Computed values

Ti2FeCo3 (R-3m)
functional: r2SCAN
resistivity × MFP, worst axis: 12.8 ×10⁻¹⁶ Ω m²
spin polarization P of the electric current: 49 %

(100)-oriented Mo₃Al₈ surface (C2/m), 13.5 Å thick film
functional: LDA
density of electronic states g(E) within roughly 0.2 eV on either side of the Fermi level: 0.463 states/eV per atom

Cs₂NaAsF₆ (Fm-3m)
functional: r2SCAN
calculated bandgap energy: 5.04 eV

Mg₂SnSe₄ (Cmc2₁)
functional: HSE06
V/N: 23.7 Å³/atom

ScMg₂Bi (P4/mmm)
functional: r2SCAN
Sc-3d N(E_F) per eV per Sc atom: 1.43
Bi-6s N(E_F) per eV per Bi atom: 0.053
Bi-6p N(E_F) per eV per Bi atom: 0.19

Sc₂VTe₄ (Cm)
functional: r2SCAN+rVV10
G-modulus: 31.5 GPa
Young's modulus E: 78.1 GPa
negative ratio of transverse to axial strain: 0.24
ρ: 5.63 g/cm³
B: 49.9 GPa
universal anisotropy: 0.19

Zr2Ga (P-62m)
functional: r2SCAN
V/N: 20.7 Å³/atom
measured: Zr2Ga (I4/mcm): volume 20.39 Å³/atom (diffraction)

AgCdInSe3 (Cm), at 300 K
functional: r2SCAN+rVV10
frequency at 50% cumulative lattice thermal conductivity for 100 nm grains: 39 cm-1
frequency at 90% cumulative lattice thermal conductivity for 100 nm grains: 100 cm-1

Ti₆TaFe₅ (Immm)
functional: r2SCAN + spin-orbit coupling
κ (magnetic hardness): 2.12
upper bound on (BH)_max: 15 kJ/m³
spin magnetisation: 0.27 T

cubic YN(100) deposited on tetragonal ZrO₂(001)
functional: r2SCAN+rVV10
W_sep: 1.79 J/m²
shortest film–substrate distance: 2.19 Å
potential step due to the interface dipole: -1.92 eV

amorphous Si₀.₆₃Al₀.₂₁Y₀.₁B₀.₀₆OxNy (N/(N+O) = 0.46)
functional: r2SCAN+rVV10
remark: a learned potential made the glass
mass density: 3.044 g/cm³
elastic modulus: 145.786 GPa
cation coordination number (mean): 4.248
mean bond length: 1.818 Å
formation energy per atom: -2.135 eV/atom

Ta₃Bi₁₃H₄ (Pmma)
functional: r2SCAN
net magnetic moment μ: 0.00 μB per atom

Y₃Ni₂IrIn₃ (P-62m)
functional: r2SCAN
CIELAB lightness: 76
CIELAB red-green coordinate a*: 0.00
CIELAB b*: -2
C*: 2

SnMoO4 (P21/c)
functional: r2SCAN, from the optical spectrum
ħω_p (Drude): 1.46 eV

α-PbO2-type GeO₂, T/K = 300
functional: r2SCAN
median mean free path of heat-carrying phonons: 74 nm
median speed of heat-carrying phonons: 4.3 km/s
median phonon scattering time for heat-carrying modes: 14 ps

Sr₂CaP₂ (Ibam), La-for-Ca substitution, in the growth limit that most favours this defect
functional: r2SCAN+rVV10 with HSE06 band edges
remark: further charges may be stable
formation energy in the +1 charge state with the Fermi level at the valence band maximum: -0.13 eV

La₂Zn₅In₃ (Ibam)
functional: r2SCAN
unscreened Drude plasma energy: 4.12 eV
smallest principal Drude plasma energy ħω_p: 3.80 eV
energy of the lowest-lying plasmon: 12.16 eV
−ε_1/ε_2 at 633 nm: 0.10
fraction of incident sunlight absorbed by an opaque specimen: 40 %
daylight transmittance of a 10 nm film: 22 %

Ta₄GaC₃ (P6₃/mmc)
functional: r2SCAN
G-modulus: 158 GPa
Young's modulus E: 393 GPa

Sb₃TeSe₃ (I-43m)
functional: r2SCAN+rVV10
ΔE_f: -0.15 eV/atom

La₇Hf (Fm-3m)
functional: r2SCAN
elastic tensor component C11: 38.4 GPa
elastic tensor component C12: 22.1 GPa
elastic tensor component C44: 18.7 GPa

Ca₈GaAl₂ (C2/m)
functional: r2SCAN
absolute value of eQV_zz/h at the aluminum nucleus: 4.61 MHz
max. NQR freq. (Al): 1.28 MHz

In₂MoO₄(TeO₃)₂ (P2₁/c), Te-on-Mo antisite
functional: HSE06
E(2-/3-) - E_VBM: 2.95 eV
E_CBM - E(2-/3-): 0.97 eV

YZrCo8B2 (Cmmm)
functional: r2SCAN
average Bader charge of Y: 1.67 e
average Bader charge of Zr: 1.67 e
average Bader charge of Co: -0.29 e
average Bader charge of B: -0.52 e

Rh₃Ru (Pm-3m), lattice fixed to that of Rh₃Co
functional: r2SCAN+SOC
density of electronic states g(E) within roughly 0.2 eV on either side of the Fermi level: 1.113 states/eV per atom